First-principles data

Formula; Symmetry; Case; lab value; Method; Result
tetragonal BaCu2InS4; I-42m, No. 121; -; -; r²SCAN; "site moments (Cu) 0.14 μB; site moments (S) 0.04 μB"
tetragonal lead(IV) sulfide; I4/mcm, No. 140; -; -; HSE06; computed band gap 0.5 eV
rhombohedral CaLa2Pd9; R-3m, No. 166; -; -; r²SCAN; "colour CIELAB (L*) 78; colour CIELAB (a*) 3; colour CIELAB (b*) 4; colour CIELAB (C*) 5"
triclinic Zn9O8(OH)F; P1, No. 1; -; -; HSE06+D3; net moment 0.0 μB/atom
scheelite-type KTcO4; I41/a; -; -; r²SCAN; "rms displacement at 298 K (K, c) 0.136 Å; rms displacement at 298 K (K, perpendicular to c) 0.149 Å; rms displacement at 298 K (Tc, c) 0.128 Å; rms displacement at 298 K (Tc, perpendicular to c) 0.122 Å; rms displacement at 298 K (O, c) 0.160 Å; rms displacement at 298 K (O, perpendicular to c) 0.158 Å"
monoclinic lithium triniobate; C2/c, No. 15; -; LiNb3O8 (P21/c): band gap = 3.71 eV (powder, diffuse reflectance); HSE06; computed band gap 4.4 eV
Cu2V2O7; Fdd2; -; -; r²SCAN; "electrons per atom (filled shells, Cu 3d) 9.1; band centre from the valence band top (filled shells, Cu 3d) -1.89 eV; electrons per atom (filled shells, V 3d) 2.9; band centre from the valence band top (filled shells, V 3d) -3.86 eV; electrons per atom (filled shells, O 2p) 4.9; band centre from the valence band top (filled shells, O 2p) -3.15 eV"
BaMg3(P2O7)2; P21/c; at 600 K; -; r²SCAN; "frequency below which heat is carried (50%) 60 cm-1; frequency below which heat is carried (90%) 255 cm-1"